First-principles data

Rb₂NaNbO₄ (space group I-42m, tetragonal)
functional: PBEsol
remark: doubtful
hole effective mass (harmonic mean over directions): 2.619 m₀

KNaPrNbO5 (space group P4/nmm)
functional: r²SCAN
bulk modulus K: 82 GPa

K2C6O4Br2·2H2O (space group P21/c)
functional: r2SCAN+rVV10
mean Bader atomic volume of potassium: 19.7 Å³
mean Bader atomic volume of hydrogen: 1.8 Å³
mean Bader atomic volume of carbon: 7.9 Å³
mean Bader atomic volume of oxygen: 17.0 Å³
mean Bader atomic volume of bromine: 30.9 Å³

CsCl-type KCl
functional: r2SCAN+rVV10
volume per atom: 26.0 Å^3/atom
experiment: KCl (Fm-3m): volume 30.94 Å³/atom (diffraction)

In₂O₃-ZnO-SnO₂ glass (31.6 mol% SnO₂ and 26.6 mol% In₂O₃, balance ZnO)
functional: r2SCAN+rVV10
remark: a learned potential made the glass
mass density (ρ): 6.52 g cm⁻³

Y₄Ni₃Sn (space group Pmm2, orthorhombic)
functional: r²SCAN
bulk modulus K: 74 GPa

VCr₇ (space group I4/mmm, tetragonal)
functional: r²SCAN
μ_0M: 0.020 T
spin polarization at the Fermi level: -43 %

FeNi₄Cu₃ (space group I4/mmm, tetragonal)
functional: r²SCAN
electronic density of states at the Fermi level N(E_F): 0.60 per eV per atom